Simulation summary

argutite (germanium oxide), +1% biaxial strain in the (001) plane; DFT (r2SCAN); V/N 9.5 Å^3/atom; vs experimental value: unstrained GeO2 (P42/mnm): volume = 9.20 Å³/atom (diffraction)
Li2Mn3F12 (P-1); r2SCAN+U; V/N 11.9 Å^3/atom
Th2BiTe (thorium bismuth telluride) (Fm-3m); DFT (r2SCAN); V/N 29.6 Å^3/atom
HgPdV2S4 (mercury palladium vanadium sulfide) (C2/m); DFT (r2SCAN); V/N 18.7 Å^3/atom